Computed values

r2SCAN+rVV10 run on Ba6BiPo2I3 (C2/m) finished: states at the Fermi level = 0.38 per eV per atom
r2SCAN run on Ca₄EuO(BO₃)₃ (Cm) (remark: without LO-TO splitting) finished: top optical phonon = 1343 cm⁻¹
r2SCAN run on La₆N₅F (C2/m) finished: field gradient Vzz (F) = 0.16 ×10²¹ V/m², field gradient's asymmetry (F) = 0.30
r2SCAN run on SrPdAu₄In (I-4m2) finished: elastic constant (C11) = 131 GPa, elastic constant (C12) = 95.9 GPa, elastic constant (C13) = 72.9 GPa, elastic constant (C33) = 187 GPa, elastic constant (C44) = 21.5 GPa, elastic constant (C66) = 32.4 GPa
r2SCAN run on cubic ZnS, -2% uniaxial strain along [001] finished: calculated smallest direct gap = 2.660 eV [observed: unstrained ZnS (zinc-blende, F-43m): band gap = 3.67 eV (298 K, direct, optical absorption)]
AM05 run on Hf₅Te₄ (I4/m) finished: density of states within about 0.4 eV of the Fermi level = 0.582 states/eV per atom
r2SCAN+rVV10 run on Ba5PtAs2O (Cmc21) finished: elastic constant (C44) = 10.7 GPa, elastic constant (C55) = 28.3 GPa, elastic constant (C66) = 22.2 GPa
r2SCAN run on ScTiRu₂ (P4/mmm) finished: mean Bader basin volume (Sc) = 9.4 Å³, mean Bader basin volume (Ti) = 9.8 Å³, mean Bader basin volume (Ru) = 20.9 Å³
HSE06 run on Ca₃RhN₃ (Cmcm) finished: calculated band gap = 0.7 eV
r2SCAN+rVV10 with HSE06 band edges run on Ag₂BaSnS₄(001) grown on CaMoO₄(112) finished: valence offset (film less substrate) = 3.66 eV, conduction offset (film less substrate) = 0.158 eV
r2SCAN+rVV10 with HSE06 band edges run on Fm-3m LaH2(110) on I-42d ZnSiAs2(110) (remark: this method failed a lab check: a barrier's change between two metals on one substrate) finished: electron barrier = 0.49 eV, hole barrier = 1.20 eV
r2SCAN run on TiNbNi2Zn2 (P-3m1), -1% uniaxial strain along [1-100] finished: density of states within about 0.2 eV of the Fermi level = 0.421 states/eV per atom, energy relative to the unstrained cell = 1.041 meV/atom, uniaxial stress, positive in tension = -2.452 GPa
MACE-MPA-0 (machine-learned potential) run on InCuSe (R-3m) finished: volume = 27 Å³ per atom [observed: InCuSe (F-43m): volume = 16.16 Å³/atom (diffraction)]
r2SCAN run on La4Ag2In5 (P2/m) finished: states at the Fermi level per eV per atom of its element (La 5d) = 1.16, states at the Fermi level per eV per atom of its element (La 4f) = 0.12, states at the Fermi level per eV per atom of its element (Ag 4d) = 0.047, states at the Fermi level per eV per atom of its element (In 5s) = 0.043, states at the Fermi level per eV per atom of its element (In 5p) = 0.51
PBEsol run on CsHfI₃ (P6₃/mmc) finished: energy of formation = -1.2 eV per atom
r2SCAN+rVV10 run on NbIr₃(100)/AgBr(100) stack finished: shortest distance across = 2.72 Å, interface dipole = -0.21 eV
MACE-MPA-0 (machine-learned potential) run on Co3PdNi2 (P3m1) (remark: without LO-TO splitting) finished: top optical phonon = 257 cm⁻¹
HSE06 run on Pr₂Cu₂O₂TeSe (P4mm) (remark: 4f levels left out) finished: calculated band gap = 2.2 eV
HSE06 run on Pd₂B (C2/m) finished: density of states within about 0.2 eV of the Fermi level = 0.284 states/eV per atom
r2SCAN+rVV10 run on Na₂CaPuCl₈ (P2/m) finished: electron mass (along [101]) = 4.1 m_e
r2SCAN with HSE06 band edges run on kyanite (Al₂SiO₅), N at the O position (N_O), site 2i at 0.26 0.5 0.72 finished: unpaired electrons (charge +3) = 0.00, unpaired electrons (charge +2) = 1, unpaired electrons (charge +1) = 0.00, unpaired electrons (charge 0) = 1, unpaired electrons (charge -1) = 0.00
r2SCAN+U run on TlAg₂CuF₆ (P-1) finished: energy of formation = -1.6 eV per atom
r2SCAN+SOC run on cobaltite (CoAsS), holes in the valence band (remark: The undoped crystal's own electrons and holes change the coefficient by 10 μV/K or more up to 10¹⁸ per cm³ at 900 K, and the second set's often at heavier doping and lower temperature too. Those values hang on the gap, and on giving electrons and holes the same relaxation time. r2SCAN usually makes a gap too narrow. HSE06 gives these bands a gap of 1.73 eV) finished: highest power factor over relaxation time (300 K) = 32 ×10¹⁰ W/(m K² s), highest power factor over relaxation time (600 K) = 60 ×10¹⁰ W/(m K² s), highest power factor over relaxation time (900 K) = 71 ×10¹⁰ W/(m K² s)
r2SCAN run on HfTi₂N₂(011) slab (Immm), top layer Ti, then N finished: surface energy = 2.3 J/m²